{"compound": "wolframite-type ScTaO4", "space_group": "P2/c", "system": "-3% uniaxial strain along [010]", "method": "DFT-PBEsol", "calculated band gap [eV]": 4.09}
{"compound": "ScZr2Al2", "space_group": "P4/mbm", "method": "DFT-r2SCAN", "resistivity times mean free path along worst axis [×10⁻¹⁶ Ω m²]": 24.7, "spin polarisation of current [%]": 17}
{"compound": "AgInSnSe4", "space_group": "I-4", "method": "HSE06+D3", "calculated least direct gap [eV]": 1.58, "density [g/cm³]": 5.84, "energy above competing phases [meV/atom]": 8}
{"compound": "CsKRb2Li4Te4", "space_group": "I4mm", "system": "+0.75% isotropic strain within the (001) plane", "method": "DFT-r2SCAN", "lowest optical phonon at the zone centre (negative if imaginary) [cm⁻¹]": 52.70, "mean electronic relative permittivity": 4.133, "long-wavelength refractive index (mean over directions)": 2.033, "birefringence (extraordinary less ordinary index)": -0.074}
{"compound": "tellurium tetrachloride", "space_group": "C2/c", "method": "r2SCAN+D4", "energy of formation [eV/atom]": -0.78, "measured": "formation enthalpy = -322.8 kJ/mol (298 K)"}
{"compound": "(0001)-oriented InGaO2 surface", "space_group": "R-3m", "system": "terminated by half a plane of In over O", "method": "DFT-r2SCAN", "surface energy [J/m2]": 0.52}
{"compound": "BaSe3", "space_group": "Cmcm", "method": "DFT-HSE06", "calculated band gap [eV]": 1.18, "measured": "BaSe3 (P-421m): band gap = 1.6 eV (powder, optical absorption edge)"}
{"compound": "P6422 TaSi2(0001) on Pnma SrNbO3(010)", "method": "r2SCAN+rVV10", "work of separation [J/m²]": 2.73, "shortest distance across [Å]": 2.15, "contact potential [eV]": 2.23}
{"compound": "CsH5P2O6", "space_group": "C2/c", "method": "DFT-r2SCAN", "nearest neighbours (H–O) [Å]": 1.02, "nearest neighbours (H–P) [Å]": 1.40, "nearest neighbours (P–O) [Å]": 1.50, "nearest neighbours (Cs–O) [Å]": 3.13}
{"compound": "tetragonal strontium hafnate", "system": "+1.5% [110] uniaxial strain", "method": "PET-MAD-S 1.6 (machine-learned potential)", "energy relative to the unstrained cell [meV/atom]": 2.541, "uniaxial stress, positive in tension [GPa]": 3.949}
{"compound": "GeTa2O6", "space_group": "Cc", "system": "interstitial H", "method": "r2SCAN with HSE06 band edges", "transition level above valence band (+1/-1) [eV]": 2.59, "transition level below conduction band (+1/-1) [eV]": 0.71}
{"compound": "(101)-oriented Al2TeSe4 surface", "space_group": "I4/m", "system": "terminated by Se over Al, Se and Te, from the bulk band edges", "method": "r2SCAN+rVV10", "surface electron affinity [eV]": 4.23}